{"compound": "GdSnGe", "space_group": "Cmcm", "system": "recoil-free γ-ray resonance absorption by tin-119", "method": "DFT (r2SCAN)", "chemical isomer shift of tin relative to SnO2 or CaSnO3 [mm/s]": 2.11, "quadrupole splitting ΔEQ of Sn [mm/s]": 1.57, "Vzz at the Sn nucleus [×10²¹ V/m²]": -18.8, "tin electric field gradient (EFG) asymmetry parameter": 0.18}
{"compound": "CsCl-type PdLi", "space_group": "Pm-3m", "method": "CHGNet 0.3.0 (machine-learned potential)", "volume [Å^3/atom]": 13.5, "lab value": "volume 13.31 Å³/atom (diffraction)"}